DFT results

| Compound | Space group | System | experimental value | Theory | Result |
|---|---|---|---|---|---|
| NiAs-type SnIr | - | +1% biaxial strain in the (11-20) plane | unstrained SnIr (P63/mmc): volume 19.05 Å³/atom (diffraction) | optB88-vdW | cell volume per atom 20.1 Å³ per atom |
| triclinic V4MgO10 | P-1 | - | - | r2SCAN+U | mean-field critical temperature 26 K; Weiss temperature θW 26 K; spin wave (SW) bandwidth WSW 27 meV |
| (001) monoclinic Ta2K3S11 surface | C2/c | S (out of KS2) termination above KS (out of KS2) and K, from the bulk band edges | - | r2SCAN+rVV10 | E_vac − E_VBM 4.87 eV |
| Rb2KTlBr4 | P2/m | neutral Br vacancy (next to 2 K, 3 Rb and 1 Tl), 32-atom cell, from the pure elements | - | r²SCAN | ΔEf 4.18 eV |
| tetragonal yttrium oxychloride | P4/nmm | at 300 K | - | r²SCAN | 50% quantile of the κL-weighted phonon frequency distribution 96 cm-1; 90% quantile of the κL-weighted phonon frequency distribution 432 cm-1 |
| trigonal Ga4NP2As | P3m1 | P3m1 order with 30% unlike pairs | - | GGA-PBEsol | total energy with respect to the P3m1 configuration with 20% unlike-atom pairs -0.363 meV atom⁻¹ |
| monoclinic SrTiO3 (strontium titanate) | P2_1/m | at 300 K | - | r²SCAN | 50% quantile of the κL-weighted phonon frequency distribution 59 cm-1; 90% quantile of the κL-weighted phonon frequency distribution 315 cm-1 |
| BaZnIrO5 | C2/c | - | - | r²SCAN | E_above_hull 61 meV atom⁻¹; cohesive energy per atom 4.69 eV per atom; D_calc 7.08 g/cm^3; ΔEf with SOC -1.600 eV per atom |
| V3N2 | R-3c | - | - | r²SCAN | √⟨u²⟩ per Cartesian component for V at 298 K 0.056 Å; √⟨u²⟩ per Cartesian component for N at 298 K 0.060 Å |
| antiperovskite AlGd3C | - | -3.6% biaxial strain in the (001) plane, other dimensions held | - | LDA | mean density of states in a window of roughly ±0.2 eV centred on EF 0.534 states/eV per atom; spin polarization near the Fermi level -19.08 %; largest single-site spin moment (m_max) 6.935 μB |
| monoclinic Nb2Cu3K3S8 | C2/c | - | - | r2SCAN+rVV10 | E_above_hull 0.0 meV atom⁻¹; cohesive energy per atom 4.44 eV per atom; D_calc 3.20 g/cm^3 |
| tetragonal SnV2Nb | P4/mmm | - | - | r²SCAN | unscreened intraband plasma energy 2.67 eV; lowest bare plasma energy over all polarisations 2.53 eV; position of the lowest plasmon resonance 18.36 eV; solar absorptance of an opaque sample 44 %; visible light transmission (VLT) through a 10 nm film 16 %; width of the photon-energy range with hyperbolic dispersion 0.00 eV |